Experimental results

[lab-measured] Cr2FeS4 (Fd-3m, powder, 298.15 K): formation enthalpy = -488.4 kJ/mol
[lab-measured] U3Si (I4/mcm): formation enthalpy = -100 kJ/mol
[lab-measured] BaZrO3 (Pm-3m, powder, cubic perovskite, 298.15 K): formation enthalpy = -1779 kJ/mol
[lab-measured] TbGa2 (P6/mmm): formation enthalpy = -216.9 kJ/mol